Simulation summary

| Formula | Space group | Case | Method | Remark | Result | experimental value |
|---|---|---|---|---|---|---|
| Cu1 Ga3 Sc4 | No. 166 | - | r²SCAN | - | permittivity at 633 nm (ε1) 3.5; permittivity at 633 nm (ε2) 23 | - |
| Cu1 Pt5 Zn2 | No. 139 | - | GGA-PBEsol | - | lowest optical phonon at the zone centre (negative if imaginary) 48.93 cm⁻¹; resistivity from phonons at 300 K (in the basal plane) 10.51 μΩ cm; resistivity from phonons at 300 K (along c) 10.52 μΩ cm; electron-phonon coupling constant λ 0.288; electrons' mean free path at 300 K 10.23 nm | - |
| CdRh2O4 | Fd-3m | - | r²SCAN | - | nearest neighbours (Rh–O) 2.05 Å; nearest neighbours (Cd–O) 2.18 Å | - |
| In1 Ni4 Sb12 | No. 204 | - | r²SCAN | - | reflectance (450 nm) 61 %; reflectance (550 nm) 62 %; reflectance (633 nm) 57 %; reflectance (650 nm) 57 % | - |
| Ba2 In2 Sr1 | No. 12 | - | r²SCAN | - | wavelength (dip in reflectance) 460 nm; reflectance (dip in reflectance) 43 % | - |
| CsTh2(PO4)3 | C2/c | (20-1) surface, ending in O over O and O, from the bulk band edges | HSE06 | - | surface electron affinity 1.13 eV | - |
| Al1 Cu1 S1 Se1(010) surface | No. 9 | 11.5 Å thick layer | HSE06 | - | calculated smallest direct gap 2.943 eV | - |
| C$_{10}$H$_{10}$CoN$_{12}$O$_2$ | No. 14 | - | r²SCAN+rVV10 | - | formation energy -0.06 eV/atom | - |
| Mg3TaPd4 | P4/mmm | - | HSEsol | - | density of states within about 0.2 eV of the Fermi level 0.344 states/eV per atom | - |
| Cd4 Se5 Sn1 | No. 82 | (001) biaxial strain, ε = +3% | GGA-PBEsol | - | lowest optical phonon at the zone centre (negative if imaginary) 36.43 cm⁻¹; mean electronic relative permittivity 8.398; long-wavelength refractive index (mean over directions) 2.898 | - |
| CuAu-ordered GaAlN$_2$ | No. 115 | temperature: 300, grain: 20, mass of: Al, mass: 69.7 | Boltzmann equation in r²SCAN, with Al's mass set to 69.7 | - | share of the lattice thermal conductivity that is tunnelling between modes at 300 K by the Boltzmann equation in r2SCAN, with one element's mass changed 0.02 %; share of the heat-carrying phonons' scattering that is by four-phonon collisions at 300 K by the Boltzmann equation in r2SCAN, with one element's mass changed 5.9 %; free path beyond which half of the heat is carried at 300 K by the Boltzmann equation in r2SCAN, with one element's mass changed 240.4 nm; lattice thermal conductivity along a at 300 K by the Boltzmann equation in r2SCAN, with one element's mass changed 231.08 W/(m K); lattice thermal conductivity along b at 300 K by the Boltzmann equation in r2SCAN, with one element's mass changed 231.08 W/(m K); lattice thermal conductivity along c at 300 K by the Boltzmann equation in r2SCAN, with one element's mass changed 215.75 W/(m K) | - |
| rutile-type CaBr2 | P42/mnm | - | r²SCAN, without spin-orbit coupling, over all directions | - | mean electron effective mass 0.89 m_e | - |
| O6 Te1 W1 | - | isolated sheet | r²SCAN | - | formation energy -1.38 eV/atom | - |
| Mo1 V7 | No. 123 | - | GGA-PBEsol | - | volume 13.2 Å³/atom | - |
| WC-type VN | No. 187 | - | r²SCAN | - | formation energy -1.36 eV/atom | VN (Fm-3m): formation enthalpy -52 kcal/mol, or -1.13 eV/atom (298 K) |
| KAlTeSe | C2/c | - | r²SCAN+rVV10 | - | density 3.59 g/cm³; energy above competing phases 2 meV/atom; cohesive energy 3.61 eV/atom | - |
| Rb3InO3 | C2/m | - | r²SCAN | - | nearest neighbours (In–O) 2.04 Å; nearest neighbours (Rb–O) 2.66 Å | - |
| Ba2 Ca1 Ce1 Cu2 Gd2 O14 Ti2 | No. 99 | - | r²SCAN+U | - | mean Bader basin volume (Ba) 21.6 Å³; mean Bader basin volume (Ca) 11.8 Å³; mean Bader basin volume (Ce) 15.1 Å³; mean Bader basin volume (Gd) 14.4 Å³; mean Bader basin volume (Cu) 10.0 Å³; mean Bader basin volume (Ti) 6.6 Å³ | - |
| BaGaP2O8 | C2/m | neutral O vacancy (site 2 of 3), 36-atom cell, from the pure elements | r²SCAN | - | formation energy -0.99 eV | - |
| Al3 Co2 | No. 139 | - | GGA-PBEsol | - | reflectance at 589 nm 49.88 %; refractive index at 589 nm 3.575; extinction coefficient at 589 nm 2.757; refractive index at 193 nm 1.372; extinction coefficient at 193 nm 2.465 | - |
| Al1 As1 In2 Se3 | No. 8 | - | r²SCAN and r²SCAN+rVV10 | signs depend on the cell's orientation | electrons' part of the Pockels coefficient (r42) -3.99 pm/V; electrons' part of the Pockels coefficient (r23) -4.08 pm/V; electrons' part of the Pockels coefficient (r11) 3.54 pm/V; electrons' part of the Pockels coefficient (r31) -1.59 pm/V; electrons' part of the Pockels coefficient (r51) 1.87 pm/V; electrons' part of the Pockels coefficient (r53) -1.71 pm/V | - |
| C$_5$H$_7$N$_3$OS$_2$ | No. 2 | - | r²SCAN+rVV10 | - | elastic constant (C11) 24.3 GPa; elastic constant (C12) 9.7 GPa; elastic constant (C13) 12.2 GPa; elastic constant (C22) 24.7 GPa; elastic constant (C23) 12.9 GPa; elastic constant (C33) 33.7 GPa | - |
| Ru3 Ta1 | No. 166 | - | r²SCAN | - | interband ε2 (0.5 eV) 139; interband ε2 (0.75 eV) 98; interband ε2 (1 eV) 74; interband ε2 (1.25 eV) 54; interband ε2 (1.5 eV) 41; interband ε2 (2 eV) 31 | - |
| As1 C1 Nb1 Ti1 | No. 187 | - | r²SCAN | - | interband ε2 (3 eV) 14; interband ε2 (5 eV) 10 | - |
| Hf1 In31 S32 Te16 | No. 1 | - | r²SCAN+rVV10 | - | calculated band gap 0.37 eV | - |
| Bi4 Ca1 Mg5 | No. 164 | - | r²SCAN+rVV10 shifted to the HSE06 gap | - | refractive index at long wavelengths 3.62; electronic permittivity 13.1; refractive index at 589 nm 4.49; birefringence at long wavelengths 0.179; birefringence at 589 nm 0.130; onset of direct absorption at 1 per μm 0.96 eV | - |
| Ag2 Ba1 Zn2 | No. 139 | substitutional Li on the Zn site (LiZn), on 1 of 10 sublattice sites | r²SCAN | - | lattice constant a 4.808 Å; lattice constant c 10.13 Å; mean distance from the doped site to its 5 nearest neighbours 2.855 Å; change in volume per atom 1.221 % | - |
| Mn1 Rb2 S8 Zr3 | No. 160 | - | HSE06 | - | calculated band gap 1.60 eV | - |
| Fe2SiO4 | Pnma | - | HSE06 | - | electronic permittivity 3.41; refractive index 1.85; birefringence 0.049; reflectance below the gap 0.088; electronic polarisability 8.23 Å³ per formula unit | electronic permittivity 3.5 (along b, 295 K, oscillator fit to polarized infrared reflectance), refractive index 1.86 (fayalite, at 589 nm, single value), size of the birefringence 0.052 (fayalite) |
| Ca4 Hf4 O11 | No. 6 | at a temperature of 300 K | r²SCAN | - | lattice thermal conductivity 3.4 W/(m K); isotopically pure lattice thermal conductivity 3.4 W/(m K); lattice thermal conductivity in 100 nm grains 2.5 W/(m K); lattice thermal diffusivity 1.4 mm²/s; isochoric heat capacity 2.52 MJ/(m³ K); heat capacity weighted anharmonic linewidth percent of frequency 2.9 | - |
| Ge5 Ir3 Tb2 | No. 72 | Ir-193 Moessbauer spectrometry | r²SCAN | - | mean isomer shift against Ir metal -0.02 mm/s | - |
| Mo2 S6 W1 | - | isolated sheet, +1.5% in-plane biaxial strain | G0W0+BSE | - | binding energy of the lowest direct exciton 0.481 eV; energy of the lowest bright exciton 1.978 eV | - |